Formula & Symmetry & Theory & Result & observed \\
\hline
Hf3InB & Pm-3m & r2SCAN & G 95.2 GPa; modulus of elasticity 230 GPa; Poisson's ratio σ 0.21; mass density 11.4 g cm⁻³; bulk modulus 132 GPa; A$_U$ 0.24 & - \\
orthorhombic Ga$_2$MgSiSr & No. 44 & r2SCAN & G 32.7 GPa; modulus of elasticity 81.7 GPa; Poisson's ratio σ 0.25; mass density 4.31 g cm⁻³; bulk modulus 54.4 GPa; A$_U$ 0.26 & - \\
ZrNb2Sb & Cmcm & r2SCAN & G 53.4 GPa; modulus of elasticity 143 GPa; Poisson's ratio σ 0.34; mass density 8.13 g cm⁻³; bulk modulus 146 GPa; A$_U$ 1.2 & - \\
C54 titanium disilicide & No. 70 & PBEsol & G 120 GPa; modulus of elasticity 286 GPa & shear modulus 116.9 GPa (single crystal, Hill average of Nakamura's measured elastic constants), Young's modulus 255.6 GPa (orthorhombic) \\
Ba2Zn2B6O13 & P-1 & r2SCAN & G 28.8 GPa; modulus of elasticity 75.0 GPa; Poisson's ratio σ 0.30; mass density 4.01 g cm⁻³; bulk modulus 55.2 GPa; A$_U$ 3.6 & - \\
Zr4SiC3 & P63/mmc & r2SCAN & G 134 GPa; modulus of elasticity 323 GPa & - \\
tetragonal MnNNi$_2$Pt & No. 123 & r2SCAN & G 88.5 GPa; modulus of elasticity 233 GPa; Poisson's ratio σ 0.31; mass density 11.2 g cm⁻³; bulk modulus 209 GPa; A$_U$ 0.14 & - \\
Y2Ir & Pnma & r2SCAN & G 17.3 GPa; modulus of elasticity 48.2 GPa; Poisson's ratio σ 0.39; mass density 8.37 g cm⁻³; bulk modulus 74.4 GPa; A$_U$ 1.6 & - \\
cubic Ho$_2$PtRu & No. 225 & r2SCAN & G 36 GPa; modulus of elasticity 99 GPa & - \\
monoclinic OSc$_4$Zr & No. 15 & r2SCAN & G 48 GPa; modulus of elasticity 120 GPa & - \\
wurtzite-stannite CdGeLi$_2$S$_4$ & - & r2SCAN & G 18 GPa; modulus of elasticity 47 GPa & - \\
monoclinic Mn$_9$ScZr$_2$ & No. 5 & r2SCAN & G 62.2 GPa; modulus of elasticity 144 GPa; Poisson's ratio σ 0.16; mass density 6.06 g cm⁻³; bulk modulus 69.5 GPa; A$_U$ 0.07 & - \\
tetragonal Nb$_7$V & No. 139 & r2SCAN & G 33.4 GPa; modulus of elasticity 93.8 GPa; Poisson's ratio σ 0.40; mass density 8.26 g cm⁻³; bulk modulus 161 GPa; A$_U$ 1.4 & - \\
CuTeSeCl & P21/c & r2SCAN+rVV10 & G 12.5 GPa; modulus of elasticity 31.9 GPa; Poisson's ratio σ 0.27; mass density 5.08 g cm⁻³; bulk modulus 20.9 GPa; A$_U$ 1.8 & - \\
magnesium aluminate spinel & - & r2SCAN+rVV10 & G 107 GPa; modulus of elasticity 272 GPa & shear modulus 112 GPa (ceramic, 298 K, extrapolated to zero porosity), Young's modulus 238 GPa (ceramic) \\
trigonal O$_6$PtSbZn & No. 163 & r2SCAN & G 55.2 GPa; modulus of elasticity 148 GPa; Poisson's ratio σ 0.34; mass density 7.81 g cm⁻³; bulk modulus 140 GPa; A$_U$ 1.4 & - \\